Calculated properties

HSE06 + SOC predicts that ZrSe$_2$S (P2$_1$/m) has a Seebeck coefficient at zero doping and T = 600 K of -803 uV/K and a Seebeck coefficient at zero doping and T = 900 K of -568 uV/K.

DFT (r2SCAN) predicts that the 99Ru Mössbauer resonance in Na$_3$Cd$_3$RuO$_8$ (R-3m) has a Ru isomer shift relative to Ru metal of 0.44 mm/s, a signed quadrupole coupling constant (QCC) of Ru of 0.52 mm/s, an electric field gradient (EFG) V$_{zz}$ at ruthenium nuclei of 6.73 ×10²¹ V/m² and an asymmetry parameter η of the Ru EFG tensor of 0.00.

DFT (r2SCAN) predicts that Ho$_2$ZnS$_4$ (Pnma) has an electronic part of the relative permittivity (ε$_{el}$) of 5.51, a lattice contribution to the static dielectric constant of 7.92, an index of refraction of 2.35, a Δn of 0.014, a reflectance in the transparent region below the gap of 0.162 and an electronic polarizability of 23.7 Å³ per formula unit.

Measurements on Fe2B (I4/mcm) find a volume of 9.24 Å³/atom (diffraction). DFT (PBEsol) gives CuAl2-type diiron boride a V/N of 8.6 Å3/atom.

DFT (r2SCAN) gives Nb$_6$VMo$_5$ (Immm) a bulk modulus B of 206 GPa.

r²SCAN+rVV10 predicts that AgZn$_2$InTe$_4$ (I-42m) has a vibrational Helmholtz energy A$_{vib}$ at 50 K of 20 meV/atom, a vibrational Helmholtz energy A$_{vib}$ at 100 K of 12 meV/atom, a vibrational Helmholtz energy A$_{vib}$ at 200 K of -16 meV/atom, a vibrational Helmholtz energy A$_{vib}$ at 298 K of -57 meV/atom, a vibrational Helmholtz energy A$_{vib}$ at 600 K of -224 meV/atom and a vibrational Helmholtz energy A$_{vib}$ at 1000 K of -506 meV/atom.

r²SCAN+U and HSE06 predicts that SrCaMnGaO$_5$ (C2) has a maximum e$_{33}$ over all directions of 0.95 C/m², a maximum d$_{33}$ over all directions of 6.0 pC/N, a largest shear component of the piezoelectric strain tensor of 9.3 pC/N, an absolute hydrostatic piezoelectric constant d$_h$ of 1.3 pC/N, a piezoelectric voltage constant g$_{33}$ maximized over crystal orientation of 42.4 mV m/N and a maximum thickness-mode electromechanical coupling coefficient k_t² of 2.8 %.

DFT (r2SCAN) predicts that NbVWMo3 (P21/m) has an absorption cross section per particle volume (C$_{abs}$/V) for a small sphere immersed in water, 400 to 700 nm of 10 μm²/μm³ and an absorption cross section per particle volume (C$_{abs}$/V) for a small sphere immersed in water, 700 to 1350 nm of 3.8 μm²/μm³.